Y-123 (Ba2YCu3O7): calculated and measured properties

Curie-Weiss temperature. Calculations give -147 K with r²SCAN. In the lab it is -38.7 K (Curie-Weiss fit with temperature-independent term, above Tc, magnetic susceptibility fit).

Thermal expansion at 300 K. Calculations give 14.4 10⁻⁶/K with r²SCAN, quasi-harmonic to first order and 16.1 10⁻⁶/K with r²SCAN. Experiment gives 11.5 10⁻⁶/K (ceramic, 323 to 723 K, sintered, oxygen content 7-δ) and 11.36 10⁻⁶/K (ceramic, 298 to 500 K, 65% dense, in air, from fit to data, pushrod dilatometry).

Density. Calculations give 6.25 g/cm³ with GGA-PBE, 6.43 g/cm³ with r²SCAN, 6.568 g/cm³ with GGA-PBEsol and 6.52 g/cm³ with r²SCAN+rVV10. Measurements give 6.3 g/cm³ (orthorhombic, ceramic, 298 K, theoretical full density, oxygen-deficient O7-y) and 6.39 g/cm³.

Poisson's ratio. Calculations give 0.292 with vdW-DF3-opt2, 0.286 with revPBE+D3, 0.286 with revTPSS, 0.275 with RPBE, 0.274 with r²SCANh, 0.298 with DFT-LDA, 0.291 with rev-vdW-DF2, 0.282 with BEEF-vdW, 0.289 with GGA-PBE, 0.279 with BLYP, 0.295 with GGA-PBEsol, 0.28 with r²SCAN, 0.292 with optB86b-vdW and 0.279 with revPBE. Measurements give 0.26 (nominal oxygen content), 0.21 (ceramic, oxygen content 7-x) and 0.163 (4.2% porosity, nominal oxygen content).

Shear modulus. Calculations give 53.9 GPa with GGA-PBE, 60.7 GPa with vdW-DF3-opt2, 52 GPa with BEEF-vdW, 62.6 GPa with GGA-PBEsol, 69.2 GPa with DFT-LDA, 69 GPa with r²SCAN+rVV10, 64 GPa with r²SCAN+U, 48 GPa with vdW-DF2, 60.7 GPa with optB86b-vdW, 65 GPa with r²SCAN, 59.2 GPa with PBE+D3, 62.8 GPa with vdW-DF-cx, 47.2 GPa with BLYP and 63.2 GPa with revTPSS. Measurements give 63.1 GPa (corrected for porosity, extrapolated to 0 K, by ultrasonic pulse-echo measurement, on a polycrystal).

Young's modulus. Calculations give 172 GPa with r²SCAN+D4, 167 GPa with r²SCAN, 154 GPa with rev-vdW-DF2, 157 GPa with vdW-DF3-opt2, 151 GPa with revPBE+D3, 133 GPa with BEEF-vdW, 144 GPa with rVV10, 162 GPa with GGA-PBEsol, 162 GPa with vdW-DF-cx, 176 GPa with r²SCAN+rVV10, 139 GPa with GGA-PBE, 163 GPa with revTPSS, 180 GPa with DFT-LDA and 175 GPa with r²SCAN+D3. Measurements give 189 GPa (orthorhombic, 300 K, TSMG-textured, AFM force spectroscopy).

Formation energy. Calculations give -1.975 eV/atom with vdW-DF-cx, -1.906 eV/atom with GGA-PBEsol, -1.871 eV/atom with PBE+D3, -2.149 eV/atom with DFT-LDA, -2.128 eV/atom with vdW-DF2, -2.006 eV/atom with rev-vdW-DF2, -1.985 eV/atom with B3LYP, -1.92 eV/atom with BLYP, -1.813 eV/atom with GGA-PBE, -2.057 eV/atom with r²SCAN, -1.767 eV/atom with revPBE+D3, -2.088 eV/atom with SCAN, -2.071 eV/atom with r²SCAN0 and -1.944 eV/atom with HSEsol. Experiment gives -2660 kJ/mol, or -2.12 eV/atom (formation enthalpy, solution calorimetry).

Debye temperature. Calculations give 459 K with HSEsol, 425 K with LAK, 433 K with GGA-PBEsol, 404 K with GGA-PBE, 425 K with rev-vdW-DF2, 377 K with BLYP, 437 K with r²SCAN+U, 453 K with DFT-LDA, 383 K with revPBE, 434 K with vdW-DF-cx, 428 K with optB86b-vdW, 436 K with revTPSS, 376 K with RPBE and 442 K with r²SCAN. In the lab it is 410 K (ceramic, calorimetric, low-temperature specific heat) and 380 K (p-type).

Volume. Calculations give 14.29 Å³/atom with BLYP, 13.17 Å³/atom with SCAN, 12.93 Å³/atom with GGA-PBEsol, 13.17 Å³/atom with r²SCAN0, 13.29 Å³/atom with rev-vdW-DF2, 13.77 Å³/atom with MACE-MPA-0 (machine-learned potential), 12.48 Å³/atom with DFT-LDA, 13.23 Å³/atom with r²SCAN, 13.61 Å³/atom with GGA-PBE, 13.24 Å³/atom with optB86b-vdW, 13.15 Å³/atom with PBEsol, at 300 K with vibrations, on the crystal relaxed again in that, 13.06 Å³/atom with r²SCAN+D3, 13.44 Å³/atom with r²SCAN, at 300 K with vibrations and 13.24 Å³/atom with PBE+D3. In the lab it is 13.33 Å³/atom (diffraction), 13.33 Å³/atom (diffraction), 13.30 Å³/atom (diffraction) and 13.25 Å³/atom (diffraction).

Bulk modulus. Calculations give 116 GPa with r²SCAN+U, Reuss's bound, as under hydrostatic pressure, 125 GPa with HSEsol, Reuss's bound, as under hydrostatic pressure, 113 GPa with revPBE+D3, Reuss's bound, as under hydrostatic pressure, 134 GPa with r²SCAN+rVV10, 96.5 GPa with vdW-DF2, 125 GPa with r²SCAN+D4, Reuss's bound, as under hydrostatic pressure, 118 GPa with rVV10, 128 GPa with PBEsol, Reuss's bound, as under hydrostatic pressure, 127 GPa with revTPSS, 102 GPa with BEEF-vdW, 104 GPa with PBE, Reuss's bound, as under hydrostatic pressure, 125 GPa with vdW-DF3-opt2, 148 GPa with DFT-LDA and 132 GPa with GGA-PBEsol. In the lab it is 103 GPa (oxygen-deficient O7-δ, high-pressure X-ray diffraction), 125 GPa (adiabatic; optimal oxygen content, O7-δ) and 70.8 GPa (295 K, bulk YBCO with microcracks).